| Crystal | Space group | System | experimental value | Method | Remark | Result |
|---|---|---|---|---|---|---|
| Cu2WO4 | P-1 | - | - | r2SCAN | - | electrons per atom (filled shells, Cu 3d) 9.6; band centre from the valence band top (filled shells, Cu 3d) -1.56 eV; electrons per atom (filled shells, W 5d) 3.2; band centre from the valence band top (filled shells, W 5d) -6.35 eV; electrons per atom (filled shells, O 2p) 4.9; band centre from the valence band top (filled shells, O 2p) -5.28 eV |
| Sr5Ta4O15 | P-3c1 | - | - | r2SCAN | - | rms displacement along one axis at 0 K (Sr) 0.041 Å; rms displacement along one axis at 0 K (Ta) 0.026 Å; rms displacement along one axis at 0 K (O) 0.058 Å |
| K3Mn2Cl2F5 | I4/mmm | - | - | HSE06 | - | sizes of the largest moments within atomic spheres (Mn) 4.21 μB |
| SrCaZnSbAs | Cmc21 | temp. 300 K | - | r2SCAN+rVV10 | - | cubic forces at classical thermal displacements percent of harmonic 20; four phonon percent of heat carrying phonons scattering 6; tunnelling percent of conductivity 6 |
| CrFeB | C2/m | - | - | r2SCAN | - | volume 9 Å³/atom |
| Ag2Ga2SeS3 | C2 | Mn on Ga's site | - | r2SCAN, against HSE06's band edges | - | defect's acceptor level, above the valence-band top 0.76 eV; defect's deepest level, from the nearer band edge 0.76 eV |
| Mg3O(CO3)2 | I-42m | - | - | r2SCAN | - | gap slope with pressure 17.6 meV/GPa; theoretical gap slope with log volume -1.36 eV; theoretical least direct gap slope with log volume -1.58 eV; hydrostatic bulk modulus 77.6 GPa |
| Sc2O3 | Pnma | NM calculation | Sc2O3 (Ia-3): volume 11.80 Å³/atom (diffraction) | r2SCAN | - | volume 11 Å³/atom |
| Sr2Pb4I5Br7 | Pm | - | - | DD-r2SCANH | - | theoretical band gap 3.9 eV |
| BaCl2·H2O | Pnma | N(O) center | - | r2SCAN with HSE06 band edges | - | unpaired electrons (charge +1) 0.00; unpaired electrons (charge 0) 1; unpaired electrons (charge -1) 0.00 |
| YHf3N3 | I4132 | - | - | r2SCAN | - | density 11.22 g/cm³; energy above competing phases 93 meV/atom; cohesive energy 6.99 eV/atom; states at Fermi level 0.44 per eV per atom |
| TaV2O6(PO4) | P4/n | - | - | r2SCAN+U | - | theoretical band gap 1.6 eV |
| CsTa(PO4)2 | P-3 | - | - | HSE06 | - | theoretical least direct gap 5.44 eV |
| β-As2Te3(01-111) slab | - | terminated by Te over As, from the bulk band edges | - | HSE06 | - | surface electron affinity 4.4 eV |
| Ag2AlSnS4 | I-4 | - | - | r2SCAN | - | log moment slope with log volume 0.28; hydrostatic bulk modulus 58.5 GPa |
| Cs2AgU3Se8 | Cm | - | - | r2SCAN+rVV10 | - | field gradient Vzz (Ag) 1.51 ×10²¹ V/m²; field gradient's asymmetry (Ag) 0.28 |
| HI | C2/c | - | volume 28.91 Å³/atom (diffraction) | r2SCAN+rVV10 | - | volume 28 Å³/atom |
| double perovskite Ba2InNbO6 | - | H(i) center | - | r2SCAN with HSE06 band edges | - | transition level above valence band (+1/-1) 3.99 eV; transition level below conduction band (+1/-1) 1.13 eV |
| Cu2ZnSnS4 | I-4 | +3.6% biaxial strain in the (001) plane | unstrained Cu2ZnSnS4 (I-4): highest zone-centre phonon 352 cm⁻¹ (single crystal, polarised Raman scattering) | PET-OMAD-S (machine-learned potential) | without LO-TO splitting | highest zone-center phonon frequency 320 cm-1 |
| Ca3Pd7Si4 | C2/m | - | - | r2SCAN | - | plasma frequency 3.08 eV; rms Fermi velocity 3.87 ×10⁵ m/s; resistivity times mean free path 21.9 ×10⁻¹⁶ Ω m²; lowest plasma frequency 2.57 eV; highest plasma frequency 3.59 eV; resistivity times mean free path along best axis 17.0 ×10⁻¹⁶ Ω m² |
| CuGa3As2Te2 | P-4m2 | temp. 600 K | - | r2SCAN+rVV10 | - | lattice thermal conductivity 6.0 W/(m K); isotopically pure lattice thermal conductivity 6.1 W/(m K); lattice thermal conductivity in 100 nm grains 3.6 W/(m K); lattice thermal diffusivity 3.6 mm²/s; isochoric heat capacity 1.66 MJ/(m³ K); heat capacity weighted anharmonic linewidth percent of frequency 1.8 |
| CaYTeSe(11-20) slab | R3m | 4.2 Å thick film | - | r2SCAN+rVV10 | - | density of states within about 0.2 eV of the Fermi level 0.926 states/eV per atom |
| LiZnAsO4 | R3 | - | - | r2SCAN | - | mean electron effective mass 0.46 m_e |
| YHfRu2 | P4/mmm | - | - | r2SCAN | - | states at the Fermi level per eV per atom of its element (Y 4d) 0.23; states at the Fermi level per eV per atom of its element (Hf 5d) 0.30; states at the Fermi level per eV per atom of its element (Ru 4d) 0.29 |